{"formula": "Pb5(AsO4)3Cl (apatite, P63/m, Z = 2)", "source": "experimental", "cell volume [Å³]": 678.3}
{"formula": "Ca2AlFeAsO3 (P4/nmm, Z = 2, 295 K, neutron powder diffraction)", "source": "experimental", "cell volume [Å³]": 212.4}
{"formula": "TiCu2In (Fm-3m, 16 atoms per cell, X-ray diffraction)", "source": "experimental", "cell volume [Å³]": 241.6}
{"formula": "Ba(NO2)2(H2O) (P61, Z = 6, single crystal, X-ray diffraction)", "source": "experimental", "cell volume [Å³]": 780.6}
{"formula": "LaS (Fm-3m, Z = 4, diffraction)", "source": "experimental", "cell volume [Å³]": 193.9}
{"formula": "Hg4Pt (Im-3m, Z = 2, diffraction)", "source": "experimental", "cell volume [Å³]": 236.7}
{"formula": "HPd (Fm-3m, 8 atoms per cell, diffraction)", "source": "experimental", "cell volume [Å³]": 68.17}
{"formula": "Mn3Sn (Ni3Sn (D0_19) type, P63/mmc, 8 atoms per cell, single-phase alloy near 21.4 at.% Sn, X-ray diffraction)", "source": "experimental", "cell volume [Å³]": 125.4}
{"formula": "CoHg(CNS)4 (I-4, 28 atoms per cell)", "source": "experimental", "cell volume [Å³]": 540.6}
{"formula": "SiO2 (cristobalite (C9 type), Fd-3m, Z = 8)", "source": "experimental", "cell volume [Å³]": 360.9}
{"formula": "ZrGeIr (Pnma, Z = 4, polycrystal, powder X-ray diffraction)", "source": "experimental", "cell volume [Å³]": 199.2}
{"formula": "Dy2O3 (D5_3 (bixbyite type), Ia-3, Z = 16, diffraction)", "source": "experimental", "cell volume [Å³]": 1208}
{"formula": "ZrH2C2O6 (C2/c, 44 atoms per cell, 293 K, diffraction)", "source": "experimental", "cell volume [Å³]": 445.9}
{"formula": "Ta2C (Mo2C type, pseudohexagonal, P-3m1, Z = 1)", "source": "experimental", "cell volume [Å³]": 41.23}
{"formula": "BaCu2SnS4 (P3121, Z = 3, single crystal, 296 K, single-crystal X-ray diffraction)", "source": "experimental", "cell volume [Å³]": 551.8}
{"formula": "SrTiO3 (cubic perovskite, Pm-3m, Z = 1)", "source": "experimental", "cell volume [Å³]": 59.5}
{"formula": "C60 (rhombohedral polymerised (pC60), R-3m, 180 atoms per cell, 298 K, hexagonal axes; pressure-polymerised at 5 GPa, 773-1073 K, measured after recovery to ambient)", "source": "experimental", "cell volume [Å³]": 1811}
{"formula": "Mn2CrPb2O9 (P-1, Z = 2, diffraction)", "source": "experimental", "cell volume [Å³]": 363.8}
{"formula": "Ba5Ru2ClO9 (Cmc21, 68 atoms per cell, diffraction)", "source": "experimental", "cell volume [Å³]": 1098}
{"formula": "FeS (P63/mmc, 4 atoms per cell, diffraction)", "source": "experimental", "cell volume [Å³]": 58.99}
{"formula": "EuSi2Ir2 (I4/mmm, Z = 2, diffraction)", "source": "experimental", "cell volume [Å³]": 167.8}
{"formula": "CePt5 (D2d, P6/mmm, Z = 1)", "source": "experimental", "cell volume [Å³]": 109.5}
{"formula": "Ti (Im-3m, 2 atoms per cell, 298 K, diffraction)", "source": "experimental", "cell volume [Å³]": 35.35}
{"formula": "Li2B4O7 (diomignite, I41cd, 104 atoms per cell, synthetic)", "source": "experimental", "cell volume [Å³]": 924.6}